Computed values

Te substituting for Se (site 1 of 2) in Sc3SbSe2 [C2/c] (1 in 12) was studied in r2SCAN, where its cell length a equals 6.896 Å, its b equals 11.96 Å, its unit-cell edge length c equals 6.889 Å, its mean dopant–neighbour distance over the 6 closest atoms equals 2.942 Å and its change in cell volume per atom equals 1.302 %.

Rhenium on the platinum site (RePt) (site 2 of 3) in PtS [P4_2/m, tetragonal] (substituted fraction x = 1/16) was studied in r2SCAN, where its cell length a equals 6.493 Å, its unit-cell edge length c equals 6.548 Å, its mean dopant–neighbour distance over the 4 closest atoms equals 2.375 Å and its change in cell volume per atom equals 0.281 %.

Scandium on the tantalum site (ScTa) in Ta3Ni [Pm-3n, cubic] (substituted fraction x = 1/24) was studied in r2SCAN, where its cell length a equals 5.070 Å, its mean dopant–neighbour distance over the 14 closest atoms equals 2.971 Å and its change in cell volume per atom equals 0.304 %.

Within r2SCAN, Sc2O2S [P-3m1] (-3% uniaxial strain along [0001]) is found to have a cell length a of 3.572 Å, a unit-cell edge length c of 6.080 Å, a mass density of 3.806 g/cm3, an avg. NN distance rNN of 2.219 Å, a minimum first-shell distance around Sc of 2.100 Å and a first-shell Sc bond distance (max.) of 2.124 Å.

Within r2SCAN, 2H delafossite CuGaO2 is found to have a cell length a of 2.966 Å, a unit-cell edge length c of 11.43 Å, a mass density of 6.302 g/cm3, an avg. NN distance rNN of 1.884 Å and a d_min(Cu–any atom) of 1.850 Å. As measured, CuGaO2 (R-3m) has a density of 6.034 g/cm³ (X-ray).

Within r2SCAN, Hf2Pd2Au [Cmcm, orthorhombic] is found to have a cell length a of 14.86 Å, a b of 4.930 Å, a unit-cell edge length c of 4.881 Å, a mass density of 14.24 g/cm3, an avg. NN distance rNN of 2.768 Å and a minimum nearest-neighbour distance of 2.741 Å.

Within revPBE+D3, CrC6O6 [Pnma] (remark: D3 may have made this false) is found to have a cell length a of 11.674 Å, a b of 11.061 Å and a unit-cell edge length c of 6.277 Å. Experimentally, it has a = 11.474, b = 10.894, c = 6.189 Å (11 K, diffraction, on the paper's own axes).

Sn3Si [Imm2, orthorhombic] (at a pressure of 1.5 GPa) was studied in r2SCAN, where its cell length a equals 4.392 Å, its b equals 14.45 Å, its unit-cell edge length c equals 7.610 Å, its mass density equals 5.286 g/cm3, its avg. NN distance rNN equals 2.609 Å and its minimum first-shell distance around Sn equals 2.619 Å.

NbIr3 [P6_3/mmc, hexagonal] was studied in r2SCAN, where its cell length a equals 5.544 Å, its unit-cell edge length c equals 4.455 Å, its mass density equals 18.75 g/cm3 and its avg. NN distance rNN equals 2.735 Å. Experiment gives NbIr3 (L12, Pm-3m) a density of 18.8 g/cm³.

Within r2SCAN, Ba2Au3AgGa4 [P-4m2] is found to have a cell length a of 4.657 Å and a unit-cell edge length c of 10.53 Å.

Within PBEsol, Y2Ir2Co [Immm, orthorhombic] (at a pressure of 10 GPa) is found to have a cell length a of 4.018 Å, a b of 5.385 Å, a unit-cell edge length c of 8.142 Å, a mass density of 11.71 g/cm3, an avg. NN distance rNN of 2.581 Å and a minimum first-shell distance around Y of 2.795 Å.

C24H12B2N4S4 [P-1, triclinic] (at a pressure of 0.5 GPa) was studied in r²SCAN+D3(BJ), where its cell length a equals 7.733 Å, its b equals 8.239 Å, its unit-cell edge length c equals 9.436 Å, its mass density equals 1.565 g/cm3, its avg. NN distance rNN equals 1.232 Å and its minimum first-shell distance around C equals 1.080 Å. Experimentally, C24H12B2N4S4 (P-1) has a = 7.803, b = 7.855, c = 9.867 Å (173 K, X-ray diffraction, on the paper's own axes).